bixbyite In2O3 (space group Ia-3), Si on In's site next to interstitial F by r2SCAN (remark: the host may rearrange around Si_In–F_i(+1); Si_In–F_i(0) is lower with its parts further apart; Si_In–F_i can rearrange into a lower defect) => (+/0) CTL above the VBM 0.93 eV
WMg2Se5 (space group Pc, No. 7) by r²SCAN+rVV10 => theoretical density 5.71 g/cm³, energy above the lowest-energy combination of other phases 78 meV atom⁻¹, cohesive energy per atom 4.09 eV per atom
cubanite (CuFe2S3) (space group Pnma) by rev-vdW-DF2 => spin magnetic moment of Fe 2.60 μB; vs lab value: ordered moment = 3.2 μB (for Fe, roughly)
Zn6IrRhBa2 (space group R-3m, No. 166) by r2SCAN => unscreened Drude plasma frequency ħω_p 2.99 eV, minimum principal-axis bare plasma energy ħω_p,min 2.84 eV, energy of the lowest-lying plasmon 11.75 eV, percentage of solar radiation absorbed by an opaque slab 54 %, visible light transmission (VLT) through a 10 nm film 36 %, energy width ΔE of the hyperbolic window 0.00 eV
BiMgO(AsO4) (space group P-1), at 300 K by r2SCAN => κ_lat (a axis) 4.6 W/m·K, lattice contribution to the b-axis thermal conductivity 4.2 W/m·K, κ_lat (c axis) 4.5 W/m·K
monoclinic HfO2, Sr_{Hf}–Zr_{Hf} center by HSE06 => acceptor ionization energy (0/−) 0.83 eV, (0/−) CTL below the CBM 4.86 eV, (−/2−) CTL above the VBM 1.09 eV, (−/2−) CTL below the CBM 4.60 eV
MoTa2O8 (space group Cmmm, No. 65) by PBEsol => electronic density of states near the Fermi level (within about 0.4 eV) 0.178 states/eV per atom
Mo3Ga2O12 (space group Pbcn, No. 60) by r²SCAN+U+rVV10 => total (electronic + ionic) dielectric constant 7.5
W2Si (space group P42/mnm, No. 136) by r2SCAN => formation enthalpy 0.02 eV per atom
Pd3PuK2H12 (space group R-3m, No. 166) by r2SCAN => formation enthalpy -0.26 eV per atom
VNiAg2Se4 (space group P-42m, No. 111) by r²SCAN+rVV10 => Vzz at the V nucleus -4.51 ×10²¹ V/m², ηQ(V) 0.00, magnitude of the V quadrupole coupling constant 5.67 MHz, max. NQR freq. (V) 1.21 MHz, Vzz at the Se nucleus -6.78 ×10²¹ V/m², ηQ(Se) 0.82
(110) Cu2Nb3 surface (space group I4/mmm, No. 139) by PBEsol => E_vac − EF 4.62 eV
NpCe2K3Se6 (space group C2/m, No. 12) by r²SCAN+rVV10 => energy separation to the next valence band of the same spin 0.00 eV, absolute energy difference between the majority- and minority-spin VBMs 1.66 eV
NbW3 (space group Immm), at 8 GPa by PET-OMAD-S (machine-learned potential) => lowest zone-centre optic mode frequency (negative when imaginary) 146.7 1/cm
Pd3BaS4 (space group Pm-3n, No. 223) by r2SCAN => B0 92 GPa
KFe2P2O8 (space group P21/c, No. 14) by r²SCAN+U => magnetic moment 0.00 Bohr magnetons per atom